Simulation summary

DFT-PBE gives AgPN2 (I-42d) a hole mass (harmonic mean over directions) of 1.362 m_e.
r2SCAN+SOC gives BaCu2Se2 (#139) ((001) biaxial strain, ε = -1%) a hole mass (harmonic mean over directions) of 0.337 m_e.
In the lab, unstrained SiC (3C, F-43m) shows a hole mass of 0.45 m_e. DFT-PBE predicts that 3C-SiC (#216) (uniaxial strain ∥ [110]: +1.2%) has a hole mass (harmonic mean over directions) of 0.494 m_e, an energy relative to the unstrained cell of 2.115 meV/atom and a uniaxial stress, positive in tension of 5.355 GPa.
rSCAN predicts that CuAu-ordered InGaP2 (P-4m2) has a hole mass (harmonic mean over directions) of 0.197 m_e.
DFT-PBEsol gives Ba2In2O5 (Ima2) (remark: doubtful) a hole mass (harmonic mean over directions) of 0.716 m_e.
Experimentally, ZnO (P63mc) at ambient pressure has a hole mass of 0.59 m_e (overall value), a shear modulus of 45.6 GPa (ceramic, pore-free) and a Young's modulus of 120 GPa (303 K). DFT-PBEsol predicts that B3 ZnO (pressurized to 5 GPa) has a hole mass (harmonic mean over directions) of 0.367 m_e, a shear modulus (Hill average) of 34.30 GPa, a Young's modulus (Hill average) of 96.39 GPa, an elastic constant C11 of 189.5 GPa and an elastic constant C12 of 158.5 GPa.
DFT-PBEsol gives Ge3Si3N8 (Pm) a hole mass (harmonic mean over directions) of 1.215 m_e.
DFT-PBE predicts that GaAlN2 (R3m) (+0.8% biaxial strain in the (0001) plane) has a hole mass (harmonic mean over directions) of 0.487 m_e.
PW91 gives Cs4BiTaCl12 (#166) ((0001) biaxial strain, ε = +0.5%) a hole mass (harmonic mean over directions) of 3.464 m_e.
In the lab, ZnS (P63mc) shows a hole mass of 0.49 m_e (in the basal plane, top). vdW-DF gives wurtzite ZnS a hole mass (harmonic mean over directions) of 0.442 m_e.
mBJ predicts that Ga3AlAs4 (R3m) has a hole mass (harmonic mean over directions) of 0.209 m_e.
RPBE predicts that Pb2ZrTiO6 (#25) (remark: doubtful: it relaxed to a cell whose proportions differ from the given one's by over 8%) has a hole mass (harmonic mean over directions) of 0.648 m_e.
GLLB-SC predicts that antifluorite Rb2Se (#225) has a hole mass (harmonic mean over directions) of 3.167 m_e.
In experiments on C (diamond, Fd-3m), the hole mass is 1.1 m_e (single crystal, 1e+16 carriers per cm³, 300 K, type IIb, p-type, optical). GFN1-xTB (tight binding) gives lonsdaleite (C) (#194) (pressurized to 8 GPa) a hole mass (harmonic mean over directions) of 0.544 m_e.
DFT-PBE gives oldhamite (CaS) (pressurized to 1 GPa) a hole mass (harmonic mean over directions) of 0.500 m_e, a shear modulus (Hill average) of 40.94 GPa, a Young's modulus (Hill average) of 100.4 GPa, an elastic constant C11 of 133.7 GPa and an elastic constant C12 of 24.97 GPa.
DFT-PBEsol predicts that GaBiO4 (P3121) (remark: doubtful) has a hole mass (harmonic mean over directions) of 5.284 m_e.
DFT (LDA) predicts that MgZnSe2 (P3m1) (+2% biaxial strain in the (0001) plane, other dimensions held) has a hole mass (harmonic mean over directions) of 0.351 m_e.
DFT-PBE gives Na2BaMgPNO8 (#143) (remark: doubtful) a hole mass (harmonic mean over directions) of 3.245 m_e.
DFT-PBEsol gives CaF2 (#225) (pressurized to 4 GPa) a hole mass (harmonic mean over directions) of 1.864 m_e.
r2SCAN+D3(BJ) gives GaB3P4 (#215) a hole mass (harmonic mean over directions) of 0.241 m_e and an energy of mixing from BP and GaP in the F-43m structure of 236.5 meV/atom.
DFT-PBE gives LuYO3 (#156) a hole mass (harmonic mean over directions) of 0.838 m_e and a highest zone-centre vibration of the computed cell of 502.2 cm⁻¹.
revPBE+D3(BJ) gives CsAuBr3 (#139) (at the lattice parameters of CsAuI3) a hole mass (harmonic mean over directions) of 0.467 m_e.
DFT-PBEsol gives Li2TaNbO6 (#146) (under biaxial strain of -2.25% in the (11-20) plane, other dimensions fixed) (remark: doubtful) a hole mass (harmonic mean over directions) of 2.333 m_e and an energy relative to the unstrained cell of 11.91 meV/atom.
DFT-PBEsol predicts that SnSi5C6 (#6) has a hole mass (harmonic mean over directions) of 0.553 m_e, a shear modulus (Hill average) of 158.6 GPa and a Young's modulus (Hill average) of 377.3 GPa.
PBEsol+D3 gives ordered Cs0.75K0.25I (#221) a hole mass (harmonic mean over directions) of 1.024 m_e.
DFT-PBEsol gives delafossite CuGaO2 (uniaxially strained by +3.6% along [0001], zero transverse strain) (remark: doubtful) a hole mass (harmonic mean over directions) of 1.069 m_e.
DFT-PBEsol gives HfNiGe (#216) ((001) biaxial strain, ε = -3.6%) a hole mass (harmonic mean over directions) of 0.508 m_e, an energy relative to the unstrained cell of 42.83 meV/atom and a mean in-plane stress, positive in tension of -12.29 GPa.
GFN1-xTB (tight binding) predicts that ordered CuBr0.25Cl0.75 (#215) has a hole mass (harmonic mean over directions) of 2.302 m_e, a shear modulus (Hill average) of 12.34 GPa, a Young's modulus (Hill average) of 34.54 GPa, a highest zone-centre vibration of the computed cell of 247.6 cm⁻¹, an energy of mixing from CuBr and CuCl in the F-43m structure of -3.304 meV/atom and a Poisson's ratio (Hill average) of 0.399.
DFT-PBE predicts that ordered Hf0.5Zr0.5O2 (#113) has a hole mass (harmonic mean over directions) of 2.035 m_e.
DFT-PBEsol predicts that Li2PdO2 (#71) (uniaxial strain ∥ [010]: -2.25%) (remark: doubtful) has a hole mass (harmonic mean over directions) of 2.302 m_e.
DFT-PBEsol gives MgCd3Zn4O8 (#6) (remark: doubtful: the gap is so narrow that the bands may be inverted) a hole mass (harmonic mean over directions) of 0.282 m_e.
DFT-PBEsol gives LiBiSeTe (#31) a hole mass (harmonic mean over directions) of 0.585 m_e, a shear modulus (Hill average) of 14.81 GPa, a Young's modulus (Hill average) of 38.11 GPa, a Poisson's ratio (Hill average) of 0.287 and a longitudinal speed of sound in a polycrystal of 2.751 km/s.